{"formula": "Be2SbI", "sg": "I-42d", "xc": "r²SCAN, harmonic", "r2SCAN first phonon gap ω_top/ω_bottom (no gap = 1)": 1.3, "ZPVE (r²SCAN) [meV/atom]": 45.2, "r2SCAN vibrational entropy at 298 K [J/(mol K)]": 121.6}
{"formula": "kullerudite (nickel diselenide) (NiSe2)", "xc": "PBEsol+DMFT", "γ_el [mJ/(mol K²)]": 5.196, "measured": "NiSe2 (Pa-3): Sommerfeld coefficient 8.49 mJ/(mol K²) (by heat capacity)"}